Formula	Symmetry	Case	Theory	Volume [Å³/atom]	lab value
CoSi	No. 71	-	GFN1-xTB (tight binding)	13	-
Ta3ZrW2	No. 123	uniaxial strain ∥ [001]: +2%	HSE06	18	-
Tl2OsO5	No. 176	-	r2SCAN	17	-
Ag4Zn	No. 12	-	PBEsol	16	-
Sn2Te3	No. 164	-	rVV10	33	-
VNbC2	R-3m	-	r2SCAN	10	-
Te	No. 221	-	r²SCAN+rVV10	32	Te (P3121): volume 34.00 Å³/atom (diffraction)
SrReO3	No. 12	-	r2SCAN	15	-